Calculated properties

With Boltzmann equation in PET-OMat, on a structure that the potential relaxed and DFT didn't, we obtain for cubic nickelous oxide (temperature: 300) (remark: without scattering by spins) a lattice thermal conductivity κ<sub>b</sub> at room temperature from BTE calculations with an ML potential of 33.04 W/(m·K) and a c-axis lattice thermal conductivity at room temperature from the Boltzmann transport equation with a machine-learned potential of 33.04 W/(m·K). Measurements on it find a thermal conductivity of 30 W/(m K) (300 K).